* Na2Ta4O11 [R-3c], C on O's site, site 18e at 0.75 0 0.25: HSE transition level above valence band (+4/+2) 2.75 eV, transition level below conduction band (+4/+2) 2.26 eV, transition level above valence band (+2/+1) 2.99 eV, transition level below conduction band (+2/+1) 2.02 eV
* 3R-GaSe, uniaxial [1-100] strain of +2.4%: mBEEF calculated band gap 1.36 eV; vs measured: unstrained GaSe (R3m): band gap 2.0 eV
* CuF6LiRa [P312]: r²SCAN electron mass (in the ab plane) 32 m_e, electron mass (along c) 34 m_e
* Fm-3m Pt(111) on P63/m Sr3GaN3(0001): r²SCAN+rVV10 (remark: this method failed a lab check: work of separation) work of separation 2.19 J/m²
* Zn2SiO4 [I-42d], at 9 GPa: r²SCAN+D3(BJ)-ATM volume 10.6 Å³/atom; vs measured: Zn2SiO4 (R-3) at ambient pressure: volume 12.42 Å³/atom (diffraction)
* O6S2Sn [P21/c], native tin interstitial: HSE (remark: further charges may be stable) transition level above valence band (+4/+3) 0.17 eV, transition level below conduction band (+4/+3) 4.21 eV, transition level above valence band (+3/+2) 0.23 eV, transition level below conduction band (+3/+2) 4.14 eV, transition level above valence band (+2/0) 2.11 eV, transition level below conduction band (+2/0) 2.26 eV
* InLaMg [P-62m]: r²SCAN plasmonic quality −ε1/ε2 at 633 nm 0.23, sunlight absorbed by an opaque piece 40 %, daylight through a 10 nm film 21 %, width of hyperbolic range 0.00 eV, mean interband ε2 from 800 to 2500 nm 36
* BLa3S6 [Cmc21]: r²SCAN rms displacement along one axis at 0 K (La) 0.038 Å, rms displacement along one axis at 0 K (B) 0.061 Å, rms displacement along one axis at 0 K (S) 0.053 Å
* CuPS3Tl [P21/c]: r²SCAN energy above hull 0.0 meV/atom, cohesive energy 3.48 eV/atom, density 4.77 g/cm³, formation energy with spin-orbit coupling -0.412 eV/atom
* 2H-LiNbS2 [P63/mmc]: HSE06 + SOC undoped Seebeck coefficient with scattering by density of states (600 K) 776 μV/K, undoped Seebeck coefficient with scattering by density of states (900 K) 543 μV/K
* C12H17ClFNO [P21]: r²SCAN+rVV10 quadrupole coupling size (N) 0.963 MHz, highest NQR line (N) 0.947 MHz, field gradient Vzz (Cl) 4.10 ×10²¹ V/m², field gradient's asymmetry (Cl) 0.34, quadrupole coupling size (Cl) 8.10 MHz, highest NQR line (Cl) 4.13 MHz
* BaGeSr [Pnma]: r²SCAN + SOC (remark: The undoped crystal's own electrons and holes change the coefficient by 10 μV/K or more up to 10¹⁸ per cm³ at 300 K, up to 10¹⁹ at 600 K and up to 10²⁰ at 900 K, and the second set's often at heavier doping and lower temperature too. Those values, of which some even have their sign reversed, hang on the gap, and on giving electrons and holes the same relaxation time. r2SCAN usually makes a gap too narrow. HSE06 gives these bands a gap of 0.36 eV) undoped carriers of each sign (300 K) 1.2e+17 per cm³, undoped carriers of each sign (600 K) 2.5e+18 per cm³, undoped carriers of each sign (900 K) 1.2e+19 per cm³
* Al3HfZr5 [P63/mcm]: r²SCAN colour CIELAB (L*) 77, colour CIELAB (a*) 0.00, colour CIELAB (b*) -1, colour CIELAB (C*) 1
* MgSn5S6 [C2/m]: DFT-LDA calculated band gap 0.26 eV
* Ti4AgIn3 [I4/mmm]: r²SCAN formation energy -0.22 eV/atom
* Al2WO6 [P-31m]: r²SCAN mean longitudinal polar phonon 100 meV
* CdSe6Tl2U2 [C2/m]: r²SCAN+rVV10 formation energy -1.07 eV/atom
* P2PtS6 [C2], platinum-site vacancy, Δμ at the growth limit of lowest defect ΔHf: r²SCAN+rVV10 with HSE06 band edges (remark: further charges may be stable) formation energy with Fermi level in mid gap 2.50 eV
* AuGaTe2 [I-42d]: PET-OMat-S (machine-learned potential) volume 31.3 Å³/atom
* Lu2Ni21B6 [Fm-3m]: r²SCAN shear modulus 88.1 GPa, Young's modulus 234 GPa, Poisson ratio 0.33, density 9.35 g/cm³, hydrostatic bulk modulus 224 GPa, universal anisotropy index 0.01
* Be2C2Zr [P-3m1], elements: metals: r²SCAN energy of the cheapest swap of two unlike atoms 5.50 eV
* FNSr [C2/m]: r²SCAN energy above hull 30 meV/atom, cohesive energy 4.91 eV/atom, density 4.21 g/cm³
* BaGa3Ir [Pm-3m]: r²SCAN mean Bader charge (Ba) 0.99 e, mean Bader charge (Ir) -1.41 e, mean Bader charge (Ga) 0.14 e
* calcite-type BO3Sc, germanium replacing boron: r²SCAN with HSE06 band edges (remark: further charges may be stable) transition level above valence band (+1/-1) 4.40 eV, transition level below conduction band (+1/-1) 1.90 eV
* GeMn5 [P-3m1]: GGA-PBEsol lowest optical phonon at the zone centre (negative if imaginary) 112.4 cm⁻¹
* AlCoSc [Pnma]: r²SCAN electrons per atom (filled shells, Sc 3d) 1.9, band centre from the Fermi level (filled shells, Sc 3d) -1.91 eV, electrons per atom (filled shells, Co 3d) 8.0, band centre from the Fermi level (filled shells, Co 3d) -1.65 eV, electrons per atom (filled shells, Al 3p) 2.5, band centre from the Fermi level (filled shells, Al 3p) -2.98 eV
* Sc2AlSn2 [Immm]: r²SCAN states at the Fermi level per eV per atom of its element (Sc 3d) 0.81, states at the Fermi level per eV per atom of its element (Al 3p) 0.22, states at the Fermi level per eV per atom of its element (Sn 5s) 0.019, states at the Fermi level per eV per atom of its element (Sn 5p) 0.19
* F6InY [Fm-3m]: r²SCAN mean Bader basin volume (Y) 12.5 Å³, mean Bader basin volume (In) 11.1 Å³, mean Bader basin volume (F) 17.7 Å³
* PS3Sn [R-3], uniaxial [11-20] strain of -1%: GW (G0W0@PBE) calculated band gap 2.18 eV
* Pb5Se4Te [R-3m], at 6 GPa: r²SCAN change in volume -9.350 %
* As3PSn2Zn2 [C2], tin-on-zinc antisite defect, Δμ at the growth limit of lowest defect ΔHf: r²SCAN+rVV10 with HSE06 band edges formation energy with Fermi level in mid gap 0.69 eV
* film of Zn(0001) on BaSrTi2O6(110) [perovskite (100)]: r²SCAN+rVV10 shortest distance across 1.95 Å, interface dipole 2.25 eV